film of GeTe (100) (Fm-3m) on CaHCl (001) (P4/nmm) / r2SCAN+rVV10 / work of separation per unit area: 0.23 J/m^2 / minimum distance across the interface d_min: 3.57 Å / interface dipole potential: 0.09 eV
BaCaPt2As2 [#164] / r²SCAN / hyperbolic spectral bandwidth Δ(ħω): 0.30 eV / mean imaginary part of the interband dielectric function from 800 to 2500 nm: 11
Sr2SiTe2Se2 [#11] / r2SCAN+rVV10 / density: 4.84 g cm⁻³ / energy relative to the most stable decomposition products: -7 meV per atom / cohesive energy Ec: 4.15 eV atom⁻¹
La2MnAl3 [#166] / r²SCAN / second-order elastic constant C11: 125 GPa / second-order elastic constant C12: 27.6 GPa / second-order elastic constant C13: 39.4 GPa / second-order elastic constant C33: 124 GPa / second-order elastic constant C44: 47.9 GPa / second-order elastic constant C14: -3.3 GPa
Cs2Li2SeS [P4/nmm] / HSE / calculated Eg^dir: 3.45 eV / calculated Eg^SOC: 3.34 eV / density: 3.91 g cm⁻³ / energy relative to the most stable decomposition products: 36 meV per atom
BN (110) (F-43m) with a Rb2PbCl6 (110) (Fm-3m) overlayer / r2SCAN+rVV10 with HSE06 band edges / Ev(Rb2PbCl6) - Ev(BN): -0.80 eV / Ec(Rb2PbCl6) - Ec(BN): -4.31 eV
Ge2SSe [Pmc21], sheet, 2 layers / rev-vdW-DF2 / cleaving energy: 0.51 J/m^2
ilmenite-type CaSnO3, hafnium atom occupying a tin lattice site, sublattice concentration 1/8 / HSE / calculated largest eigenvalue gap in the neighborhood of the Fermi level: 4.961 eV / calculated E_gap (HOMO-LUMO): 4.961 eV; vs measured: undoped CaSnO3 (R-3): band gap 4.4 eV (powder, optical absorption)
CaVSi2O7 [#5] / r2SCAN+U / hole effective mass along a direction 22° from [101]: 4.9 m_0 / b-axis hole mass mh,b: 11 m_0 / hole effective mass along [10−1]: 34 m_0
La2GaAlO6 [#12] / r²SCAN / highest phonon frequency ω_max: 745 cm-1 / average phonon frequency: 343 cm-1 / equivalent Debye temperature for the first phonon frequency moment: 658 K / largest frequency gap in the phonon band structure: 9 cm-1 / zero-point energy: 63.8 meV per atom / specific heat cv at 298 K: 0.413 J g⁻¹ K⁻¹
Bi(AsF6)F2 [#11] / r2SCAN+rVV10 / average electron effective mass: 1.00 m_0
Ba2ZnH6 [P-3m1], +1.2% biaxial strain in the (0001) plane / GGA-PBEsol / lowest Γ-point phonon frequency excluding acoustic modes (imaginary reported as negative): 99.31 cm-1 / mean electronic dielectric constant ε∞: 6.210 / directionally averaged long-wavelength refractive index: 2.492 / signed birefringence (nε − nω): -0.089
FeSnF6·6H2O [#148] / HSE / calculated bandgap energy: 2.59 eV
IrO2 (110)–ML WSSe (Se side down) interface / r2SCAN+rVV10 / work of adhesion W_adh for rigid separation: 0.627 J/m^2 / interfacial separation d_int: 2.17 Å / contact work function: 6.06 eV / vacuum level (VL) shift due to the added sheet: -0.191 eV
Ca3Ge2O7 [Cmc21] / r²SCAN / lattice thermal conductivity along the a axis at 300 K from the Boltzmann transport equation with r2SCAN: 4.50 W m⁻¹ K⁻¹ / lattice thermal conductivity along the b axis at 300 K (BTE, r2SCAN): 4.99 W m⁻¹ K⁻¹ / c-axis lattice thermal conductivity at 300 K from the Boltzmann transport equation with r2SCAN: 5.18 W m⁻¹ K⁻¹ / phonon mean free path at which the normalized cumulative κL reaches 0.5 (BTE with r2SCAN, T = 300 K): 32.7 nm / κL (avg., isotopically pure, 300 K, r2SCAN-BTE): 4.91 W m⁻¹ K⁻¹ / 4-phonon to total scattering rate ratio for heat-carrying modes (phonon BTE, r2SCAN, 300 K): 8.1 %
RuSi [P21/c] / r²SCAN / ε′(633 nm): 14 / dielectric loss factor ε″ at 633 nm wavelength: 13